formula  symmetry  system  theory  result  experimental value
plutonium(III) phosphate monazite  -  -  r2SCAN+U  avg. Bader charge (Pu) 2.29 e; avg. Bader charge (P) 3.87 e; avg. Bader charge (O) -1.54 e  -
MgTeO3·6H2O  R3  -  r2SCAN+rVV10 shifted to the HSE06 gap  photon energy at which the direct absorption coefficient reaches 1 μm⁻¹ 5.88 eV; calculated absorption edge offset above Eg 0.09 eV; photon energy at which the direct absorption coefficient reaches 10 μm⁻¹ 5.88 eV; direct contribution to the absorption coefficient at 589 nm 0.00 per μm; ideal solar cell efficiency η (thickness L = 0.5 μm, direct absorption) 0.0 %  -
Sr3Pt2Sn4  C2/m, no. 12  -  r2SCAN  avg. Bader charge (Sr) 1.39 e; avg. Bader charge (Pt) -1.44 e; avg. Bader charge (Sn) -0.32 e  -
Cr(110) deposited on BaF2(111) (fluorite structure)  -  -  r2SCAN+rVV10  interfacial separation 1.88 angstrom  -
Sc6Zr2Ti  P42/mnm, no. 136  -  r2SCAN  magnitude of the Ti quadrupole coupling constant 6.24 MHz; highest ν_NQR(Ti) 1.33 MHz  -
Mn3O4  I41/amd  -  r2SCAN  heat of formation -2.1 eV atom⁻¹  formation enthalpy -1387.8 kJ/mol, or -2.0548 eV/atom (298 K)
Bi3SbSeTe5  R3m, no. 160  (0001)-plane biaxial strain: +2%  PET-OMat-S+D3(BJ) (machine-learned potential)  strain energy Es 3.898 meV per atom; mean in-plane stress σ∥ (positive = tensile) 0.956 GPa  -
Cmcm TlI(010) on I4/mcm BaTe2(112)  -  -  r2SCAN+rVV10 with HSE06 band edges  ΔEv (TlI relative to BaTe2) -1.19 eV  -
Mn2TaSe6  C2/m  -  r2SCAN+rVV10  electric field gradient (EFG) Vzz at manganese nuclei 1.50 ×10²¹ V/m²; EFG asymmetry parameter η at the Mn site 0.16; magnitude of the Mn quadrupole coupling constant 11.9 MHz; highest ν_NQR(Mn) 3.56 MHz; electric field gradient (EFG) Vzz at tantalum nuclei 15.5 ×10²¹ V/m²; EFG asymmetry parameter η at the Ta site 0.40  -
InGa2BAs4  R3m, no. 160  -  r2SCAN  lowest optical-branch frequency at the BZ center (negative for an imaginary mode) 42.99 cm-1  -
C12H8N6O2S2  P-1, no. 2  -  r2SCAN+rVV10  VB1–VB2 splitting 0.10 eV  -
Ba2ZnF8  C2/m, no. 12  -  r2SCAN  cell volume per atom 15 Å³ per atom  -
BaCa2(AsO4)2  R-3, no. 148  -  a fit to the RPA's screening (on r2SCAN's bands)  inverse screening length 1.43 Å⁻¹  -
BaSr2IrO6  P21/c, no. 14  -  HSE06  calculated direct band gap 2.23 eV  -
antimony triselenide(10-1) surface  P21/m, no. 11  outermost layer Se, subsurface SbSe2, from the bulk band edges  r2SCAN+rVV10  valence band maximum below the vacuum level 4.8 eV  Sb2Se3 (orthorhombic, Pbnm setting, Pnma): surface ionisation energy 5.13 eV ((100) face, XPS valence band edge and secondary electron cut-off)
Pd8Bi2Sb  C2/m, no. 12  -  r2SCAN  heat of formation -0.3 eV atom⁻¹  -